First-principles data

With r2SCAN, we obtain for niobium selenide (Nb2Se) (space group C2/m) an rms displacement of Nb along the a axis at 298 K of 0.066 Å, a r.m.s. amplitude of vibration of niobium parallel to the b axis at 298 K of 0.067 Å, a root mean square atomic displacement (Nb, ∥ c, 298 K) of 0.065 Å, an rms displacement of Se along the a axis at 298 K of 0.074 Å, a r.m.s. amplitude of vibration of selenium parallel to the b axis at 298 K of 0.068 Å and a root mean square atomic displacement (Se, ∥ c, 298 K) of 0.073 Å.

With PET-OMat-S (machine-learned potential), we obtain for Cd8S5Se2Te (space group P3m1) an atomic volume of 28.2 Å3/atom.

With HSE06+D3(BJ), we obtain for MgBiSbF12 (space group P1) an atomic volume of 13.7 Å3/atom.

With r2SCAN, we obtain for the (0001) surface of Hf-Rh-Al compound HfRh4Al3 (space group R-3m) (top layer a half-occupied layer of Rh, then Al, Rh and Hf) a vacuum work function of 4.70 eV.

Calculations on the Ba-Sr-Au compound BaSr2Au9 (space group R-3m) with r2SCAN yield a resistivity × MFP, worst axis of 21.1 ×10⁻¹⁶ Ω m².

Calculations on a random alloy of La0.25Mg0.75CoGe (space group P4/nmm) with r2SCAN yield an atomic volume of 16.9 Å3/atom.

With r2SCAN, we obtain for Ba2ZnGa7 (space group P-4m2) a resistivity × MFP, worst axis of 44.0 ×10⁻¹⁶ Ω m².

Calculations on a random alloy of Fe0.25Mo0.75 (space group Im-3m) with r2SCAN yield an alloy mixing energy E_mix of 116.7 meV per atom, a symmetric Margules parameter W of 0.623 eV per shared site, a net spin magnetization of 0.66 μB/atom, a calculated density of 9.63 g/cm^3 and a (V − V_Vegard)/V_Vegard of 1.4 %.

With r2SCAN with HSE06 band edges, we obtain for a La interstitial (La_{i}) in pyrochlore LHO (remark: further charges may be stable) a zero-phonon energy for hole capture at a centre of charge +2 of 4.62 eV, a dFC (hole capture, initial charge state +2) of 0.68 eV, an avg. phonon energy (h⁺ capture at q = +2) of 65 meV, a lower bound on the Huang–Rhys factor S for hole capture in charge state +2 of 10.5, a classical barrier ΔEb for non-radiative hole capture in the +2 charge state of 5.74 eV and an emission peak energy for radiative hole capture in charge state +2 of 3.94 eV.

With r2SCAN, we obtain for the Ir-Cu-Zn compound IrCu3Zn4 (space group Pmma) a D(EF) of 0.33 per eV per atom.

With HSE06, we obtain for a N–vacancy defect pair (N_{B}–v_{B}) in h-boron nitride (remark: the host may rearrange around N_B–v_B(-3); N_B–v_B(-3) may not be converged) a trap level Et − Ev (−2/−3) of 4.84 eV and a trap depth Ec − Et (−2/−3) of 0.71 eV.

With r2SCAN+rVV10, we obtain for barium scandium arsenide (Ba2ScAs2) (space group Ibam) a C11 of 52.4 GPa, a C12 of 34.5 GPa, a C13 of 31.2 GPa, a C22 of 74.7 GPa, a C23 of 21.0 GPa and a C33 of 81.3 GPa.

With HSE06, we obtain for BiCrO3 (bismuth chromite) (space group Pnma) a calculated VBM–CBM gap of 3.30 eV. Measurements on BiCrO3 (monoclinic distorted perovskite, C2/c) find a band gap of 1.4 eV (powder, soft X-ray emission and absorption).

With PBEsol, we obtain for Ba4BiSbO8 (space group Cmmm) a frequency of the lowest Γ-point optical mode (negative values denote imaginary frequencies) of -100.5 cm^-1, an orientationally averaged electronic relative permittivity εr,∞ of 4.989 and an orientationally averaged refractive index in the long-wavelength limit of 2.233.

With r2SCAN, we obtain for the (001) surface of Sc4CSn2 (space group I4/mmm) (film thickness 7.4 Å) a surface ionization potential (IP) of 3.90 eV.

Calculations on BaSrAsI (space group R3m) (biaxial ε∥ = -0.8%, (11-20) plane) with PBEsol yield a frequency of the lowest Γ-point optical mode (negative values denote imaginary frequencies) of 58.66 cm^-1.